First-principles data

| Formula | Symmetry | System | Functional | Calculated electronic band gap [eV] | lab value |
|---|---|---|---|---|---|
| Ag1 Br2 | P$\bar{1}$, triclinic | - | DD-r2SCANH with spin-orbit coupling | 2.04 | - |
| C3 Ge1 Si3 Sn1 | P3m1, trigonal | - | RPBE | 0.00 | - |
| KSrTiNbO6 | F-43m | - | HSE06 | 3.10 | - |
| B6 Ca1 | Pm$\bar{3}$m, cubic | - | r2SCAN+rVV10 | 0.00 | band gap 1.15 eV (cubic hexaboride, single crystal, ARPES combined with RIXS and x-ray absorption) |
| CsGaSiTe4 | I-4 | - | r2SCAN | 1.38 | - |
| Sr3ZnTiN4 | P4/nmm | - | r2SCAN | 0.79 | - |
| Be1 P1 Rb1 | P6$_3$/mmc, hexagonal | - | G0W0 with spin-orbit coupling | 2.15 | - |
| BiSiTe3 | R-3 | - | HSE06 | 1.24 | band gap 0.25 eV (infrared absorption edge) |
| Be2 K2 O3 | I2$_1$3, cubic | - | HSE06 | 4.32 | - |
| zinc-blende AlAs | F-43m | - | PBE+D4 | 1.44 | band gap 2.2 eV (0 K) |
| Cs3 Ni1 O6 | P$\bar{1}$, triclinic | - | r2SCAN+U | 0.68 | - |
| beta-Ag$_2$Te | - | without spin polarization | r2SCAN+rVV10 | 0.00 | Ag2Te (α, monoclinic, P21/c): band gap 0.1 eV |
| Ge2 S1 Se3 Sn2 | Pm, monoclinic | +5.4% [010]/[001] shear strain | mBJ | 0.87 | - |
| RhBe3 | P63/mmc | no spin | r2SCAN | 0.00 | - |
| ceria (CeO$_2$) | Fm$\bar{3}$m, cubic | - | HSEsol | 3.51 | band gap 3.2 eV (bulk) |
| NaLiPdO2 | Imm2 | - | HSE06 | 3.17 | - |
| Mg2 O3 Zn1 | P$\bar{3}$m1, trigonal | - | HSE06@PBE | 4.68 | - |
| Hf2 O9 P2 | Cmce, orthorhombic | - | HSE06 | 6.73 | - |
| As2 Ba1 Cu4 | R$\bar{3}$m, rhombohedral | - | HSE06 | 0.00 | - |
| Al1 Co1 Si1 | Pnma, orthorhombic | - | PBEsol | 0.00 | - |
| cubic antiperovskite MgCNi$_3$ | - | (001) in-plane biaxial strain of -2.4% | revPBE | 0.00 | unstrained MgCNi3 (perovskite, Pm-3m): band gap 0 eV (a metal, no gap) |
| rocksalt NaCl | Fm$\bar{3}$m, cubic | - | GW (G₀W₀@PBE) | 8.13 | band gap 8.4 eV (rocksalt, 80 K, direct, Γ15(3/2)-Γ1 interband threshold, optical absorption) |
| Al3 Hf4 | P6/mmm, hexagonal | - | r2SCAN | 0.00 | - |
| LiBiS2 | I41/amd | - | HSE06 with spin-orbit coupling | 0.12 | - |
| Li2Pb2Te3 | R-3m | - | HSE06 | 1.71 | - |
| Cd1 Cl2 | R$\bar{3}$m, rhombohedral | - | HSE06@PBE | 4.72 | band gap 6.4 eV (single crystal, near-normal-incidence reflectance) |
| hexagonal close-packed Mg | - | at p = 4 GPa | PBE | 0.00 | Mg (P63/mmc) at ambient pressure: band gap 0 eV (a metal, no gap) |
| Cu3Au-type HfRh$_3$ | - | (001) in-plane biaxial strain of -1.2% | r2SCAN | 0.00 | unstrained HfRh3 (Cu3Au type, Pm-3m): band gap 0 eV (a metal, no gap) |
| Ni1 Se2 | Pa$\bar{3}$, cubic | without spin polarization | r2SCAN+rVV10 | 0.00 | - |
| Fe3 Ni1 O4 | Pmmm, orthorhombic | - | LDA | 0.00 | - |
| Mg1 Na5 Sb1 Sn1 | R3m, rhombohedral | - | r2SCAN+rVV10 | 0.35 | - |
| B1 K1 Se2 | C2/c, monoclinic | - | r2SCAN+rVV10 | 2.35 | - |